Computed values

crystal  symmetry  case  method  remark  result  experiment
Mo2 Nb1 Ti1  F-43m  -  PET-OMAD-S (machine-learned potential)  -  lowest zone-center optical phonon frequency (negative if imaginary) 183.3 cm-1  -
B2 Mg2 Ru5 Si1  P4/mbm  -  r2SCAN meta-GGA  -  electric field gradient V<sub>zz</sub> at B 0.23 ×10²¹ V/m²; EFG asymmetry parameter η at the B site 0.67; absolute value of eQV_zz/h at the boron nucleus 0.223 MHz; maximum boron nuclear quadrupole resonance (NQR) frequency 0.120 MHz  -
Mg3 P4 W1  P1  -  r²SCAN+rVV10  -  D<sub>calc</sub> 4.28 g/cm³; signed distance to the hull of all other phases (positive above) 149 meV per atom; E<sub>coh</sub> per atom 4.02 eV atom⁻¹; DOS(E<sub>F</sub>) 0.03 per eV per atom  -
Ba1 Pb1 Pd1 Tl1  Cmc2<sub>1</sub>  -  r2SCAN meta-GGA  -  450 nm reflectance 51 %; 550 nm reflectance 50 %; 633 nm reflectance 49 %; 650 nm reflectance 49 %  -
cubic ZnSe(110) on tetragonal Cu<sub>2</sub>ZnGeSe<sub>4</sub>(101), fit 3  -  -  r²SCAN+rVV10  -  work of separation 0.477 J/m2; minimum interfacial distance 2.41 Å; interface dipole -0.501 eV  -
Se3 Sn1  P4/mmm  -  vdW-DF3-opt1  doubtful  lowest zone-center optical phonon frequency (negative if imaginary) 53.96 cm-1  -
AgTaO<sub>3</sub>/NaSbO<sub>3</sub> heterojunction, strained to CaTiO<sub>3</sub> (001)  -  -  a dielectric-dependent hybrid+SOC  this method failed a lab check: barrier for electrons  conduction band offset of NaSbO<sub>3</sub> with respect to AgTaO<sub>3</sub> -0.866 eV  -
K<sub>2</sub>CmCl<sub>5</sub>  Pnma  -  r²SCAN+rVV10  -  E_above_hull 0.0 meV per atom; E<sub>coh</sub> per atom 4.09 eV atom⁻¹; D<sub>calc</sub> 3.93 g/cm³; total magnetization 0.00 μB per formula unit; energy of formation including the spin-orbit interaction -2.507 eV atom⁻¹  -
GaSb<sub>0.625</sub>As<sub>0.375</sub>/Al<sub>0.8125</sub>In<sub>0.1875</sub>As heterojunction, strained to In<sub>0.215</sub>Ga<sub>0.785</sub>As (001)  -  -  HSE06+SOC  -  conduction band offset of Al0.8125In0.1875As with respect to GaSb0.625As0.375 0.0785 eV; valence band offset of GaSb0.625As0.375 with respect to Al0.8125In0.1875As 1.17 eV; calculated band gap E<sub>g</sub> of GaSb0.625As0.375 0.722 eV; calculated band gap E<sub>g</sub> of Al0.8125In0.1875As 1.97 eV  -
Al1 C1 O1 Y1  P6<sub>3</sub>mc  -  r²SCAN shifted to the HSE06 gap  -  calculated excess of the optical onset over the energy gap 0.92 eV; energy at which direct absorption first reaches 10 per micrometre 3.49 eV; direct optical absorption coefficient α at λ = 589 nm 0.00 per μm; ideal PCE at 0.5 μm absorber thickness (direct transitions only) 2.0 %  -
Si1 Te2  Ibam  6 GPa  rVV10  -  atomic volume 27.3 Å³/atom  -
O1 Sr1 Te1 Zn1  Pnma  -  HSE06 hybrid DFT  -  calculated lowest direct bandgap 2.83 eV; calculated band gap including spin-orbit coupling 2.69 eV; calculated smallest direct gap including spin–orbit coupling (SOC) 2.69 eV  -
K2HgMnCl6  P-1  -  r²SCAN+U+rVV10  -  maximum sphere-projected spin moment 4.45 μB  -
cubic BaSnO3  Pm-3m  -  BLYP  -  isotropic modulus of rigidity 82.2 GPa; polycrystalline Young's modulus E 201 GPa; ν<sub>iso</sub> 0.222; second-order elastic constant C<sub>11</sub> 223 GPa; second-order elastic constant C<sub>12</sub> 69.2 GPa; second-order elastic constant C<sub>13</sub> 69.2 GPa  shear modulus = 99.9 GPa (cubic, ceramic, 298 K, about 95% dense), Young's modulus = 244 GPa (cubic, ceramic), Poisson's ratio = 0.22 (cubic, ceramic)
Sr2CN2F2  P-3m1  -1% uniaxial strain along [1-100]  HISS  -  lowest zone-center optical phonon frequency (negative if imaginary) 74.26 cm-1  -
tetragonal CuInS<sub>2</sub>(101)/tetragonal ZnSiAs<sub>2</sub>(101) interface, fit 2  -  -  r²SCAN+rVV10  this method missed its lab check  valence band offset of CuInS<sub>2</sub> with respect to ZnSiAs<sub>2</sub> -0.07 eV; conduction band offset of CuInS<sub>2</sub> with respect to ZnSiAs<sub>2</sub> -1.04 eV  -
N3 O10 Rb1 Ti1  P2<sub>1</sub>  -  r²SCAN+rVV10  -  D<sub>calc</sub> 2.67 g/cm³; signed distance to the hull of all other phases (positive above) 7 meV per atom; E<sub>coh</sub> per atom 4.40 eV atom⁻¹  -
Bi2 O12 S3  R-3c  -  r²SCAN shifted to the HSE06 gap  -  n<sub>o</sub>(589 nm) 1.70; index of refraction along c at a wavelength of 589 nm 1.71  -
F3 Li1 V1  R3c  -  r²SCAN+U  -  bulk modulus B 73 GPa  -
rhombohedral KLuS<sub>2</sub>(10-14) on chalcopyrite AgAlTe<sub>2</sub>(110)  -  -  r²SCAN+rVV10  -  work of separation 0.448 J/m2; minimum interfacial distance 2.27 Å; interface dipole -1.31 eV  -
In2SeS  P3m1  -  r²SCAN+rVV10  -  slope of E<sub>g</sub> versus pressure -56.5 meV/GPa; calculated ∂E<sub>g</sub>/∂(ln V) 0.84 eV; calculated change in the smallest direct energy gap per unit volumetric strain 1.15 eV; modulus of hydrostatic compression 14.9 GPa  -
alpha-AgGaO<sub>2</sub>  -  -  vdW-DF2  -  cell length a 3.106 Å; unit cell dimension c 19.174 Å  a = 2.989, c = 18.534 Å (3-layer polytype, powder)
Al3 N5 Sn1 Zn1(310) surface  I-4  -  r2SCAN meta-GGA  may be polar  specific surface energy 2.17 J/m2  -
Pt4 Sc1 Sr2 Zn3  P-4m2  -  r2SCAN meta-GGA  -  plasma frequency 3.70 eV; rms electron group velocity at E<sub>F</sub> 4.53 ×10⁵ m/s; ρλ 18.5 ×10⁻¹⁶ Ω m²; minimum plasma energy ħω_p 3.55 eV; max. plasma freq. 3.78 eV; resistivity–mean free path product along the best axis 18.2 ×10⁻¹⁶ Ω m²  -
Nb1 W4  C2/m  -  r2SCAN meta-GGA  -  electric field gradient V<sub>zz</sub> at Nb 3.25 ×10²¹ V/m²; EFG asymmetry parameter η at the Nb site 0.22; absolute value of eQV_zz/h at the niobium nucleus 25.1 MHz; maximum niobium nuclear quadrupole resonance (NQR) frequency 4.17 MHz  -
Li1 S1  P6<sub>3</sub>/mmc  -  DFT (PBEsol)  -  atomic volume 16.0 Å³/atom  -
MgCo6P4  P-6m2  -  r2SCAN meta-GGA  -  lightness in the CIE L*a*b* color space 76; a* 1; b* (CIELAB color) 6; chroma C* 6  -
Fe1 Ge3 Mn2  Cmmm  -  r2SCAN meta-GGA  -  g(E<sub>F</sub>) 0.38 per eV per atom  -
Zn7Ga  I4/mmm  -  r2SCAN meta-GGA  elastically unstable  stiffness matrix element C<sub>11</sub> 143 GPa; stiffness matrix element C<sub>12</sub> 55.0 GPa; stiffness matrix element C<sub>13</sub> 55.9 GPa; stiffness matrix element C<sub>33</sub> 143 GPa; stiffness matrix element C<sub>44</sub> -10.2 GPa; stiffness matrix element C<sub>66</sub> -5.8 GPa  -
C<sub>6</sub>H<sub>5</sub>BKN<sub>3</sub>  P-1  -  r²SCAN+rVV10  -  energy separation ΔE to the next valence band 0.00 eV  -
Fm-3m Cu(111) on Cm ScAl3N4(010) [wurtzite (11-20)]  -  -  r²SCAN+rVV10  -  minimum interfacial distance 2.01 Å; interface dipole 1.54 eV  -
amorphous S<sub>50</sub>Te<sub>27</sub>Ge<sub>23</sub>  -  -  r²SCAN with HSE06's shift  a learned potential made the glass  index of refraction at 1550 nm 2.611  -